{"formula": "LaAgC₂O₆", "sg": "Pmc2₁", "xc": "PBEsol ΔSCF, scaled to measurement", "remark": "in a strongly distorted host", "predicted lowest Ce³⁺ 4f → 5d excitation energy [eV]": 3.70}
{"formula": "HfLuBa₂HO₅", "sg": "Cmcm", "xc": "r2SCAN+U ΔSCF, scaled to measurement", "predicted lowest Ce³⁺ 4f → 5d excitation energy [eV]": 1.90}
{"formula": "AlLaSrGeN₄", "sg": "I-4", "xc": "PBEsol ΔSCF, scaled to measurement", "predicted lowest Ce³⁺ 4f → 5d excitation energy [eV]": 2.84}
{"formula": "Ba₃Zn₂B₃O₉F", "sg": "Pnma", "xc": "PBEsol ΔSCF, scaled to measurement", "remark": "in a strongly distorted host", "predicted lowest Ce³⁺ 4f → 5d excitation energy [eV]": 3.67}
{"formula": "Ga₅Lu₃O₁₂", "sg": "Ia-3d", "xc": "r2SCAN+U ΔSCF, scaled to measurement", "predicted lowest Ce³⁺ 4f → 5d excitation energy [eV]": 3.07}
{"formula": "GdB₂O₅H", "sg": "P2₁", "xc": "r2SCAN+U ΔSCF, scaled to measurement", "predicted lowest Ce³⁺ 4f → 5d excitation energy [eV]": 3.61}
{"formula": "ZrCaBa₂H₂O₄", "sg": "P4/mbm", "xc": "PBEsol ΔSCF, scaled to measurement", "predicted lowest Ce³⁺ 4f → 5d excitation energy [eV]": 1.40}
{"formula": "ScLu₄Gd₃H₈O₈", "sg": "P1", "xc": "r2SCAN+U ΔSCF, scaled to measurement", "predicted lowest Ce³⁺ 4f → 5d excitation energy [eV]": 2.63}